The first ionisation energy of sodium is 5.14 eV.

For magnesium, the first ionisation energy is 7.65 eV.

Aluminum's first ionisation energy is 5.99 eV.

For silicon, the first ionisation energy is 8.15 eV.

What is the first ionisation energy of phosphorus? It is 10.49 eV.

The element sulfur has a first ionisation energy of 10.36 eV.

Tables give the first ionisation energy of chlorine as 12.97 eV.

Argon's first ionisation energy is 15.76 eV.

Tables give the first ionisation energy of potassium as 4.34 eV.

For calcium, the first ionisation energy is 6.11 eV.